Calculated properties

Ca2 Mg1 O1 Sc1 (P4/mmm) | DFT-r2SCAN | E_f: -1.2 eV/atom
C20H24N2O6 (P-1) | r2SCAN+rVV10 | energy above the convex hull: 149 meV per atom | cohesive energy of the solid: 4.87 eV/atom | ρ_calc: 1.46 g/cm³
Ca1 Se3 Ti1 (P6_3/mmc) | r2SCAN+rVV10 | Fermi-level density of states: 0.30 per eV per atom
Co1 Ru1 Sc1 Ta1 (P4mm) | DFT-r2SCAN | unscreened Drude plasma energy: 3.79 eV | unscreened plasma energy (minimum over polarisation directions): 3.62 eV | lowest plasmon energy: 13.92 eV | solar absorptivity of the opaque material: 49 % | visible light transmittance of a 10 nm film: 20 % | hyperbolic window width: 0.00 eV
Ba2SiTe4 (P21/m) | HSE06+SOC | undoped electrical conductivity over relaxation time along the best-conducting direction at 900 K: 0.00060 ×10¹⁸ per Ω m s | undoped electrical conductivity over relaxation time along the second principal axis at 900 K: 0.00018 ×10¹⁸ per Ω m s | σ3/τ (undoped, 900 K): 8.1e-05 ×10¹⁸ per Ω m s
C7H8O2 (P21/c) | r2SCAN+SOC | r²SCAN energy gap with spin-orbit interaction: 4.91 eV
Ti5CN4 (R-3m) | DFT-r2SCAN | shear modulus: 205 GPa | modulus of elasticity: 498 GPa [measured: Ti5CN4 (alloy, Fm-3m): Young's modulus 451 GPa (298 K, sound velocity)]
beta-Si3N4 (P63/m), Si on N's site next to Si on N's site | PBE0 | (2+/0) CTL above the VBM: 1.58 eV | (0/2-) CTL above the VBM: 5.36 eV
Ag1 C2 O6 Y1 (C2/c) | DFT-r2SCAN | Vzz at the Ag nucleus: -15.0 ×10²¹ V/m² | (Vxx − Vyy)/Vzz at the Ag site: 0.47 | Vzz at the Y nucleus: 3.84 ×10²¹ V/m² | (Vxx − Vyy)/Vzz at the Y site: 0.32 | Vzz at the C nucleus: 2.87 ×10²¹ V/m² | (Vxx − Vyy)/Vzz at the C site: 0.15
Fe85P15 glass (at.%) | DFT-r2SCAN (remark: a learned potential made the glass) | volumetric mass density: 7.233 g/cm³ | average number of nearest neighbors per atom: 12.418 | average bond length: 2.570 Å | energy of formation: -0.056 eV/atom
H5 K4 O16 P1 S3 (P1) | DFT-HSE06 | theoretical VBM–CBM gap: 7.3 eV
RbNiO6I (P312), at 1.5 GPa | HSE06+BSE | lowest dipole-allowed exciton energy: 2.709 eV | onset of the high-absorption region (α ≥ 10/μm): 2.557 eV
Cr1 Mn4 Ta1 (F-43m) | DFT-r2SCAN | closest Mn–Mn contact distance: 2.42 Å | minimum chromium–manganese bond distance d_min: 2.86 Å | minimum tantalum–manganese bond distance d_min: 2.86 Å
Pt2CuSn2 (P-3m1) | r2SCAN+rVV10 | magnetization M: 0.0 μB per atom
Cu1 La2 Pt3 Si4 (P-4m2) | DFT-r2SCAN | real permittivity ε′ at 633 nm: 1.4 | imaginary part of the dielectric function at 633 nm: 12
CsRbV2O6 (C2/c) | DFT-HSE06 | theoretical direct gap Eg^dir: 4.59 eV | theoretical band gap in the presence of spin-orbit coupling: 4.51 eV
Dy3 Fe1 Ga1 Se7 (P6_3) | DFT-r2SCAN | 4p-projected electron count per Se site in the occupied bands: 4.7 | band center ε_4p − E_VBM of occupied Se states: -3.01 eV
Ag1 B2 Cu1 Se4 (I-4), under biaxial strain of +1% in the (001) plane | PET-MAD-S 1.6 (machine-learned potential) | average volume per atom: 18 A^3/atom
Ba2 F10 Zn3 (C2/m) | DFT-HSE06 | theoretical VBM–CBM gap: 7.1 eV
La4 Pt1 Se3 (Cmmm) | r2SCAN+rVV10 | elastic constant C44: 24.2 GPa | elastic constant C55: 50.5 GPa | elastic constant C66: 23.4 GPa
Hf1 Ni4 Ta1 (Imma) | DFT-r2SCAN | mean imaginary part of the interband dielectric function from 800 to 2500 nm: 19
Ga1 Ir3 La2 (R-3m) | SCAN+rVV10 (remark: doubtful: it includes the strain energy of another functional's geometry) | E_f: -0.8 eV/atom
Ag2PSe3 (P212121), O on Se's site, site 4a at 0.24 0.2 0.79 | r2SCAN with HSE06 band edges | emission bandwidth at room temperature for hole capture by a center of charge -2: 0.35 eV
H1 K2 S4 Sb1 Zn1 (P-1), n-type carriers | HSE06+SOC | Seebeck coefficient S at T = 600 K and doping concentration 1e+18 cm⁻³: -670 μV/K | Seebeck coefficient S at T = 600 K and doping concentration 1e+19 cm⁻³: -472 μV/K | Seebeck coefficient S at T = 600 K and doping concentration 1e+20 cm⁻³: -280 μV/K | Seebeck coefficient S at T = 600 K and doping concentration 1e+21 cm⁻³: -108 μV/K